| crystal | symmetry | experimental value | theory | average linear thermal expansion coefficient at 300 K [ppm/K] | Grüneisen γ(300 K) | Cp(300 K) [J/(mol K)] | S at 298.15 K [J/(mol K)] |
|---|---|---|---|---|---|---|---|
| tantalum niobium boride TaNb2B6 | R-3m, No. 166 | - | PET-OMAD-S (machine-learned potential) | 7.601 | 1.922 | 151.92 | 129.51 |
| copper silver aluminum sulfide CuAgAl2S4 | I-4, No. 82 | - | PET-OMAD-S (machine-learned potential) | 5.910 | 0.753 | 175.60 | 235.68 |
| intermetallic IrPt | P4/mmm, No. 123 | - | GGA-PBE | 8.188 | 2.636 | 51.28 | 79.44 |
| hafnium tantalum carbide HfTa3C4 | Pm-3m, No. 221 | - | GGA-PBEsol | 5.175 | 1.841 | 148.96 | 158.16 |
| rock salt zirconium nitride (ZrN) | - | linear thermal expansion coefficient = 7.3 10⁻⁶/K (fcc), heat capacity = 9.65 cal/(mol K) (298.15 K, low-temperature calorimetry), standard entropy = 38.9 J/(mol K) (cubic, 298 K) | PET-OMAD-S (machine-learned potential) | 6.835 | 1.786 | 39.50 | 37.98 |
| aluminum gallium phosphide AlGa3P4 | P-43m, No. 215 | - | GGA-PBEsol | 4.412 | 0.640 | 172.56 | 200.08 |
| CsCl-type ScZn | - | - | GGA-PBEsol | 11.98 | 1.340 | 49.38 | 71.06 |
| tantalum niobium ruthenium antimonide TaNbRu2Sb2 | P-4m2, No. 115 | - | GGA-PBEsol | 5.763 | 1.622 | 141.36 | 187.56 |
| rock salt scandium nitride (ScN) | Fm-3m, No. 225 | linear thermal expansion coefficient = 8.1 10⁻⁶/K (Debye-Scherrer X-ray diffraction), heat capacity = 37.1 J/(mol K) (298.15 K), standard entropy = 29.7 J/(mol K) (298.15 K) | PET-OMAD-S (machine-learned potential) | 7.910 | 1.652 | 37.80 | 29.46 |
| rock salt sodium bromide (NaBr) | Fm-3m, No. 225 | linear thermal expansion coefficient = 42 10⁻⁶/K (300 K), Grüneisen parameter = 1.65 (NaCl structure, from thermal data), heat capacity = 51.4 J/(mol K) (298 K), standard entropy = 86.8 J/(mol K) (298.15 K, evaluated compilation) | GGA-PBEsol | 40.08 | 1.679 | 51.52 | 86.38 |
| rock salt potassium fluoride (KF) | - | linear thermal expansion coefficient = 31.4 10⁻⁶/K (cubic), Grüneisen parameter = 1.45 (298.15 K, thermodynamic), heat capacity = 49.04 J/(mol K) (298 K), standard entropy = 66.57 J/(mol K) (298 K) | PET-OMAD-S (machine-learned potential) | 38.09 | 1.709 | 50.16 | 68.26 |
| diamond cubic silicon (Si) | - | linear thermal expansion coefficient = 2.6 10⁻⁶/K (diamond cubic, 300 K), Grüneisen parameter = 0.44 (diamond), heat capacity = 19.7 J/(mol K) (fcc, 293 K), standard entropy = 4.5 cal/(mol K) (cubic) | GGA-PBEsol | 2.276 | 0.388 | 19.97 | 19.64 |